Simulation summary

r²SCAN predicts that PdMgSr (space group No. 129) has a volume of 25.6 Å³/atom.
r²SCAN gives TaPTe (space group C2/m) a volume of 19.9 Å³/atom.
r²SCAN gives Be2SrH6 (space group No. 12) a volume of 9.6 Å³/atom.
r²SCAN predicts that Ga9Ni8Mg17O17 (space group No. 123) has a volume of 10.3 Å³/atom.
PBEsol predicts that Cu2AgPTe4 (space group No. 1) has a volume of 26.0 Å³/atom.
r²SCAN gives Mo3La2O12 (space group No. 113) a volume of 19.0 Å³/atom. When Mo3La2O12 (C2/c) is measured, the volume is 15.21 Å³/atom (diffraction).
PET-OMat-S (machine-learned potential) predicts that Cr3HfC2N2 (space group No. 166) (remark: not the ground state) has a volume of 9.8 Å³/atom.
r2SCAN+rVV10 predicts that C4H9O3ReS (space group P212121) has a volume of 10.3 Å³/atom.
PBEsol gives SnSc2Se4 (space group No. 12) a volume of 25.7 Å³/atom.
PBEsol gives CuAu3Re (space group No. 15) a volume of 15.5 Å³/atom.
r2SCAN+D3(BJ) gives Hf3S3Se2Te (space group No. 156) a volume of 24.5 Å³/atom.
r2SCAN+rVV10 predicts that RhRbTe2 (space group No. 164) has a volume of 29.2 Å³/atom.
r2SCAN+U predicts that MoWO6 (space group No. 1) has a volume of 13.3 Å³/atom.
r2SCAN+rVV10 gives Rb3Ag2PbCl9 (space group P-3m1) a volume of 28.2 Å³/atom.
r2SCAN+U gives PuCuAcO6 (space group No. 5) a volume of 15.0 Å³/atom.
HISS+SOC gives InHgRbF6 (space group No. 149) a volume of 19.9 Å³/atom.